First-principles data

| Formula | Space group | System | Theory | Remark | Result | measured |
|---|---|---|---|---|---|---|
| 2H-silver nickelate | P6$_{3}$/mmc, #194 | - | r2SCAN | - | μ_Ag -0.03 μB; μ_Ni 0.98 μB | AgNiO2 (2H delafossite, charge-ordered tripled cell, P6322): ordered moment 1.552 μB (for Ni, 4 K, neutron powder diffraction) |
| Cu2U3Se7 | P63 | - | r2SCAN | - | conduction-band effective mass 7.60 m0 | - |
| AgZr$_{4}$S$_{8}$ | R$\bar{3}$m, #166 | - | r2SCAN | - | bare Drude plasma energy 2.10 eV; lowest of the three principal unscreened plasma energies 0.80 eV; energy of the lowest-lying plasmon 0.89 eV; optical transparency window width ΔE above the plasmon 1.01 eV; absorptance averaged over the solar spectrum in the opaque limit 72 %; visible light transmission (VLT) through a 10 nm film 50 % | - |
| α-dysprosium(III) sulfide | - | - | a search for surface states (r2SCAN+rVV10) | may differ on a face or cut of like energy; 4f levels left out | computed extent of unoccupied surface states into the band gap 0.00 eV; computed energy by which filled surface states extend into the bandgap 0.01 eV; computed total extent of surface states into the band gap 0.01 eV | - |
| yttrium dititanate (Y$_{2}$Ti$_{2}$O$_{7}$) | C2/m, #12 | (110) facet, terminated by O over O and Y, from the bulk band edges | r2SCAN | - | conduction band minimum below the vacuum level 2.76 eV | - |
| Co2Ni2Cu | P-3m1 | - | r2SCAN | - | single-crystal elastic constant C11 366 GPa; single-crystal elastic constant C12 151 GPa; single-crystal elastic constant C13 113 GPa; single-crystal elastic constant C33 380 GPa; single-crystal elastic constant C44 77.9 GPa; single-crystal elastic constant C14 27.8 GPa | - |
| Ba$_{2}$NpHfO$_{6}$ | C2/m, #12 | - | r2SCAN | - | energy above the convex hull 14 meV/atom; cohesive energy 6.71 eV/atom; crystallographic density D$_{x}$ 8.26 g/cm^3; E$_{form}$ (SOC) -3.529 eV/atom | - |
| La3CuO6 | P2/m | - | r2SCAN | - | La RMS displacement per axis at 0 K 0.033 Å; Cu RMS displacement per axis at 0 K 0.037 Å; O RMS displacement per axis at 0 K 0.059 Å | - |
| calcite-type gallium borate | - | - | r2SCAN | - | electric field gradient V$_{zz}$ at Ga -1.70 ×10²¹ V/m²; electric field gradient asymmetry η at the gallium nucleus 0.00; absolute value of eQV_zz/h at the gallium nucleus 7.05 MHz; highest-frequency Ga NQR line 3.52 MHz; electric field gradient V$_{zz}$ at B 2.85 ×10²¹ V/m²; electric field gradient asymmetry η at the boron nucleus 0.00 | - |
| ZnCr$_{2}$O$_{6}$ | C2/m, #12 | - | r2SCAN+U | - | absolute value of eQV_zz/h at the chromium nucleus 29.9 MHz; highest-frequency Cr NQR line 15.8 MHz | - |
| Ra$_{2}$PoSe$_{2}$ | I4/mmm, #139 | - | r2SCAN + spin-orbit coupling | - | spin splitting of the valence band 0.00 meV; valence-band spin-splitting coefficient α 0.00 eV Å; spin-splitting energy ΔE (CB) 0.00 meV; linear spin-splitting coefficient of the conduction band 0.00 eV Å | - |
| GeTe2 | Fdd2 | - | HSE06 | - | computed minimum direct energy gap 1.28 eV; computed SOC-corrected band gap 1.04 eV; computed minimum vertical band gap in the presence of SOC 1.04 eV | GeTe2 (phase not stated): optical gap 0.82 eV (film, annealed at 100 °C, partly crystallised, Tauc plot) |
| Heusler LuCu2In | Fm-3m | - | r2SCAN | - | per-atom electron population of the occupied Lu(5d) states 2.6; occupied Lu 5d band center relative to the Fermi level -2.58 eV; per-atom electron population of the occupied Lu(4f) states 14; occupied Lu 4f band center relative to the Fermi level -4.82 eV; per-atom electron population of the occupied Cu(3d) states 9.7; occupied Cu 3d band center relative to the Fermi level -3.22 eV | - |
| WPd$_{9}$Zn$_{2}$ | P4/mmm, #123 | - | r2SCAN | - | plasma energy ħω_p 3.24 eV; Fermi velocity v$_{F}$ (rms) 3.13 ×10⁵ m/s; ρλ 17.5 ×10⁻¹⁶ Ω m²; ħω_p,min 2.24 eV; plasma frequency along the direction where it is highest 3.64 eV; ρ$_{0λ}$ along the best axis 15.2 ×10⁻¹⁶ Ω m² | - |
| U$_{6}$Co$_{12}$Ge$_{4}$C | Im$\bar{3}$m, #229 | - | r2SCAN | - | ΔH$_{f}$ -0.27 eV/atom | - |
| Mg$_{3}$Zn$_{3}$Ga$_{8}$ | Immm, #71 | (123) facet | r2SCAN | - | surface energy 0.61 J m⁻² | - |
| Li$_{2}$Ca$_{2}$Ta$_{3}$O$_{10}$ | I4/mmm, #139 | - | r2SCAN | - | average partial charge on lithium by Bader partitioning 0.91 e; average partial charge on calcium by Bader partitioning 1.64 e; average partial charge on tantalum by Bader partitioning 2.89 e; average partial charge on oxygen by Bader partitioning -1.38 e | - |
| HfSnO4 | P2/c | (001) surface, 10.5 Å film | HSE06 | - | conduction band minimum below the vacuum level 3.70 eV | - |
| Sr2Cu2CoO2S2 | I4/mmm | - | PBEsol | without LO-TO splitting | highest-frequency Γ mode without LO–TO splitting 587 cm-1 | - |
| Ti$_{3}$SnC$_{2}$ MAX phase | P6$_{3}$/mmc, #194 | - | r2SCAN | - | plasma frequency 4.0 eV; square root of the mean-square Fermi velocity 0.48 ×10⁶ m/s; N_↑(E$_{F}$) + N_↓(E$_{F}$) 0.36 per eV per atom; dimensionless electron–phonon coupling (EPC) strength λ 0.25; electron–phonon transport coupling constant λ$_{tr}$ 0.28; λ$_{tr}$-weighted median phonon energy 32 meV | - |
| La$_{2}$CoNiO$_{6}$ | R$\bar{3}$, #148 | - | r2SCAN | - | largest local magnetic moment (spin contribution) 1.470 μB | - |
| NaAsS$_{2}$ | C2/c, #15 | - | PET-OMat-S (machine-learned potential) | - | lowest q = 0 optical phonon frequency ν$_{opt}$ (minus sign if imaginary) 45.26 cm-1 | - |
| hexagonal close-packed zinc | - | - | r2SCAN | - | frequency of the most intense Raman mode 80 cm-1 | - |
| Ag$_{5}$Zn | P$\bar{6}$2m, #189 | - | r2SCAN | - | plasma energy ħω_p 8.15 eV; Fermi velocity v$_{F}$ (rms) 12.9 ×10⁵ m/s; ρλ 9.87 ×10⁻¹⁶ Ω m²; ħω_p,min 7.87 eV; plasma frequency along the direction where it is highest 8.69 eV; ρ$_{0λ}$ along the best axis 9.18 ×10⁻¹⁶ Ω m² | - |